Computed values

According to r2SCAN+rVV10, Na2GeAs2 (Ibam) has a nearest neighbours (Ge–As) of 2.45 Å and a nearest neighbours (Na–As) of 2.92 Å.
According to HSE06 hybrid DFT, SnAuPd2 (Fm-3m) has a calculated band gap of 0.00 eV.
At the RPA+ on r2SCAN's orbitals level, H hopping between interstitial positions in zinc-blende AlAs (q=-1) shows a migration barrier (in all three dimensions) of 1.31 eV.
At the r2SCAN meta-GGA level, the Mo3La2O12(110) surface (C2/c) (outermost layer O, subsurface a half layer of O, MoO, a half layer of O and O) shows an outer atoms move out from slab middle (O) of 0.07 Å.
At the r2SCAN+rVV10 level, Bi2RhBa5 (Pbam) shows an electrons per atom (filled shells, Bi 6p) of 4.9 and a band centre from the Fermi level (filled shells, Bi 6p) of -1.80 eV.
According to r2SCAN meta-GGA, Ga9Cu2La3 (Immm) has a reflectance (450 nm) of 60 %, a reflectance (550 nm) of 59 %, a reflectance (633 nm) of 61 % and a reflectance (650 nm) of 61 %.
According to r2SCAN+rVV10, Sr2TlN (Cmcm) has an electrons per atom (filled shells, Tl 6s) of 1.6, a band centre from the Fermi level (filled shells, Tl 6s) of -6.19 eV, an electrons per atom (filled shells, Tl 6p) of 2.2, a band centre from the Fermi level (filled shells, Tl 6p) of -1.37 eV, an electrons per atom (filled shells, N 2p) of 4.8 and a band centre from the Fermi level (filled shells, N 2p) of -0.98 eV.
According to MACE-MPA-0 (machine-learned potential), Zn2CdMgS4 (Amm2) has a volume of 22.3 Å³ per atom.
According to r2SCAN meta-GGA, Sc2CoGeSi (C2/m) has a plasma frequency of 1.84 eV, a rms Fermi velocity of 1.94 ×10⁵ m/s, a resistivity times mean free path of 31.9 ×10⁻¹⁶ Ω m², a lowest plasma frequency of 1.44 eV, a highest plasma frequency of 2.14 eV and a resistivity times mean free path along best axis of 21.8 ×10⁻¹⁶ Ω m².
According to r2SCAN meta-GGA, SnInY (P3m1) has a states at the Fermi level of 0.088 per eV per atom.
At the PET-OMAD-S (machine-learned potential) level, Bi4Pt4Ti3 (I-42m) shows a shear modulus (Hill average) of 35.01 GPa, a Young's modulus (Hill average) of 94.97 GPa, an elastic constant C11 of 149.9 GPa, an elastic constant C12 of 93.48 GPa, an elastic constant C13 of 92.85 GPa and an elastic constant C33 of 136.3 GPa.
According to r2SCAN meta-GGA, V2Co2GaSb (I-42d) has a hole mass (in the ab plane) of 1.7 m_e and a hole mass (along c) of 2.5 m_e.
At the DFT (PBEsol) level, La3Ge (I4/mmm) shows a formation energy of -0.39 eV per atom.
According to SOGGA, Mg5ZrPd3Zn3 (Imm2) has a density of states within about 0.4 eV of the Fermi level of 0.430 states/eV per atom.
At the r2SCAN meta-GGA level, Pd4MoNb (Pmmm) shows a plasma frequency of 5.57 eV, a rms Fermi velocity of 5.33 ×10⁵ m/s, a resistivity times mean free path of 8.95 ×10⁻¹⁶ Ω m², a lowest plasma frequency of 3.94 eV, a highest plasma frequency of 6.92 eV and a resistivity times mean free path along best axis of 6.00 ×10⁻¹⁶ Ω m².
According to HSE06 hybrid DFT, SnCdAg2TeS2Se (Cm) (uniaxial [010] strain of +2.4%, laterally clamped) has a calculated band gap of 0.80 eV.
According to HSE06 hybrid DFT, Cs8P2S (Immm) has a calculated least direct gap of 1.42 eV and a calculated band gap with spin-orbit coupling of 1.14 eV.
At the rVV10 level, half-Heusler SnPdHf shows a formation energy of -0.63 eV per atom.
At the r2SCAN+D3(BJ) level, FeI4 (I-42m) shows a density of states within about 0.2 eV of the Fermi level of 0.814 states/eV per atom, a spin polarisation near the Fermi level of 78.15 % and a largest spin moment on one atom of 3.552 μB.
At the r2SCAN+rVV10 level, C28H20Cl6N4 (P-1) shows an electrons per atom (filled shells, C 2p) of 2.7, a band centre from the valence band top (filled shells, C 2p) of -5.30 eV, an electrons per atom (filled shells, H 1s) of 0.7, a band centre from the valence band top (filled shells, H 1s) of -6.31 eV, an electrons per atom (filled shells, N 2p) of 3.5 and a band centre from the valence band top (filled shells, N 2p) of -3.79 eV.
According to rSCAN, zinc-blende ZnO (+2.4% uniaxial strain parallel to [001]) has a volume of 11.9 Å³ per atom. Experimentally, unstrained ZnO (P63mc) has a volume of 11.90 Å³/atom (298 K, diffraction).
At the DFT-LDA level, Al2Nb3ZrC2 (P3m1) (remark: doubtful: it includes the strain energy of another functional's geometry) shows a formation energy of -0.61 eV per atom.
According to r2SCAN+rVV10, MnSr2As2 (Ibam) has a distance to the next valence band of its spin of 0.01 eV.
At the HSE06 hybrid DFT level, NbCuO3 (C2/m) (+0.5% uniaxial strain parallel to [001]) shows a calculated band gap of 2.24 eV. Experimentally, unstrained NbCuO3 (C2/m) has a band gap of 2.0 eV.
At the r2SCAN meta-GGA level, CuPtLa2 (Pmc2_1) shows a volume of 25.1 Å³ per atom.
According to r2SCAN meta-GGA, LaSr (P4/nmm) has a density of 4.02 g/cm³.
According to r2SCAN meta-GGA, AlSiP (P3m1) has an electrons per atom (filled shells, Al 3p) of 1.8, an electrons per atom (filled shells, Si 3p) of 2.8, a band centre from the valence band top (filled shells, Si 3p) of -3.16 eV, an electrons per atom (filled shells, P 3p) of 3.9 and a band centre from the valence band top (filled shells, P 3p) of -3.17 eV.
According to r2SCAN+rVV10, Pr2Bi (I4/mmm) has a colour CIELAB (L*) of 72, a colour CIELAB (a*) of -3, a colour CIELAB (b*) of 2 and a colour CIELAB (C*) of 4.
According to r2SCAN meta-GGA, the (31-1) surface of Ca2ZrTiN4 (P2/m) (ending in Ca2ZrTiN4 over Ca2ZrTiN4) has a tensile surface stress averaged over directions of 0.1 N/m.
At the r2SCAN+rVV10 level, As4Te5Se (Cm) shows an energy of the cheapest swap of two unlike atoms of 0.44 eV.
According to r2SCAN meta-GGA, the Sc2MgO4(100) surface (Fd-3m) has a surface semilocal ionisation energy of 6.08 eV and a surface semilocal electron affinity of 1.62 eV.
According to HSE06 with spin–orbit coupling, mobile electrons in low-temperature argyrodite Li6AsS5I has a Seebeck coefficient at 300 K (doping 1e+18 per cm³) of -353 μV/K and a Seebeck coefficient at 300 K (doping 1e+19 per cm³) of -169 μV/K.